DFT results

crystal  space group  case  theory  lattice parameter b [Å]  length of lattice vector c [Å]  crystal density [g cm⁻³]  average nearest-neighbor distance ⟨dNN⟩ [Å]  distance from hydrogen to the closest atom in its first coordination shell [Å]  longest H bond length in the first coordination shell [Å]  measured
C6H13ClN2  Cmc21  pressurized to 1 GPa  r2SCAN+D3(BJ)  10.03  9.596  1.489  1.143  1.054  1.090  C6H13ClN2 (Cmc21): a = 7.368, b = 10.076, c = 10.227 Å (295 K, diffraction, on the paper's own axes)